| crystal | space group | system | functional | remark | result | measured |
|---|---|---|---|---|---|---|
| In$_5$AlN$_5$As | P3m1 | - | HSE06 | doubtful: the k-points may have missed a band edge, or a crossing of bands | computed widest gap in the density of states around E$_F$ 0.265 eV; computed E$_{LUMO}$ − E$_{HOMO}$ 0.265 eV | - |
| LaF$_2$I | R$\bar{3}$m | neutral $\mathrm{V_{F}}$ center (6-fold site), 32-atom cell | HSE06+D3(BJ) | - | computed widest gap in the density of states around E$_F$ 2.339 eV; computed E$_{LUMO}$ − E$_{HOMO}$ 1.547 eV; net spin magnetisation per cell 1 μB; highest spin magnetic moment among all atomic sites 0.076 μB | - |
| RbZn$_2$BO$_3$Cl$_2$ | R32 | $\mathrm{Cd_{Zn}}$ center, 12.5% Cd | r²SCANh | - | computed widest gap in the density of states around E$_F$ 4.947 eV; computed E$_{LUMO}$ − E$_{HOMO}$ 4.947 eV | undoped RbZn2BO3Cl2 (R32): optical gap 6.26 eV (UV absorption) |
| YFe$_2$O$_4$ | C2/m | - | r2SCAN | - | computed widest gap in the density of states around E$_F$ 0.914 eV; computed E$_{LUMO}$ − E$_{HOMO}$ 0.413 eV | - |